DFT results

| Formula | Space group | System | Method | Remark | Result | experimental value |
|---|---|---|---|---|---|---|
| Chevrel-phase NaMo6Se8 | - | - | r2SCAN | - | single-crystal elastic constant C15 -3.6 GPa | - |
| triclinic Ca2Fe3O8 | P-1 | - | HSE06 | - | maximum absolute local magnetic moment on Fe (atomic-sphere integration) 3.31 μ_B | - |
| rhombohedral ordered Mg0.2Cd0.8Te | R3m | - | r2SCAN and r2SCAN+rVV10 | - | static dielectric constant 10 | - |
| V5Ir4Pt | P4/mmm | - | r2SCAN | - | intraband plasma frequency 5.29 eV; Fermi-surface rms average of v_F 3.89 ×10⁵ m/s; resistivity–mean free path product (ρλ) 7.60 ×10⁻¹⁶ Ω m²; smallest intraband plasma frequency 4.21 eV; max. plasma freq. 5.75 eV; electrical resistivity times electron mean free path (ρ·λ) for transport along the best axis 6.20 ×10⁻¹⁶ Ω m² | - |
| Hf4Zr2GaSb2 | Amm2 | - | r2SCAN | - | average distance from Zr to its 11 nearest neighbors 3.173 Å | - |
| monoclinic Sc2Mn3Ru(110) slab | C2/m | terminated by Mn over Sc and, on the other side, terminated by Sc over Mn2Ru | r2SCAN | - | average surface energy of the two slab faces 1.89 J m-2; half the trace of the mean surface stress tensor (tensile positive) 0.7 N/m | - |
| cubic RhPS | P213 | - | r2SCAN | signs depend on the cell's orientation | piezoelectric coefficient d14 1.4 pC/N | - |
| trigonal Y3HfAl8 | P3m1 | - | r2SCAN | - | closest Al–Al contact distance 2.66 Å; NN Hf–Al separation 3.15 Å; NN Y–Al separation 3.17 Å | - |
| monoclinic MoTe2O7 | P21/c | temperature: 300 K | r2SCAN | - | grain-interior phonon thermal conductivity parallel to a at 100 nm grain size 1.4 W/(m·K); κ_L ∥ b (within one 100 nm grain) 1.0 W/(m·K); lattice thermal conductivity along the c axis within a single 100 nm grain 1.3 W/(m·K) | - |
| TlFeI3 | Pnma | - | r2SCAN+U+rVV10 | - | enthalpy of formation -0.6 eV/atom | - |
| NiHfAs2 | - | slab cut parallel to the (001) plane, roughly 13 angstroms thick, using the ordered phase's crystallographic axes | PBEsol | - | mean density of states in a window of roughly ±0.2 eV centred on E_F 0.584 states/eV per atom | - |
| delafossite CuFeO2 | R-3m | - | r2SCAN+U | - | magnetization 0.00 T; energy change from FM to the most stable non-FM ordering -10 meV per magnetic atom | saturation moment per atom = 1.25 μB (delafossite, rhombohedral, powder, in a saturating field, 8 K, pulsed-field magnetization) |
| amorphous Ge44Zr31Nb18Si7 oxide | - | - | r2SCAN+rVV10 | a learned potential made the glass; this method failed its lab check; its conductivities tend to be low | κ_AF(600 K) 0.868 W/(m·K) | - |
| tetragonal Y2VO4(AsO4) | I-4m2 | mobile electrons | HSE06+SOC | - | largest ratio of power factor to scattering time at 300 K 5.5 ×10¹⁰ W/(m K² s); largest ratio of power factor to scattering time at 600 K 12 ×10¹⁰ W/(m K² s); largest ratio of power factor to scattering time at 900 K 14 ×10¹⁰ W/(m K² s) | - |
| Tb6As5 | C2/m | - | r2SCAN | - | cell volume per atom 26 A^3/atom | - |
| monoclinic LaAuSnTe3 | P21/m | - | r2SCAN+rVV10 | - | pressure coefficient of the band gap dE_g/dP -171 meV/GPa; computed bandgap volume deformation potential α_V 6.39 eV; computed volume deformation potential of the minimum direct band gap 2.26 eV; B 37.4 GPa | - |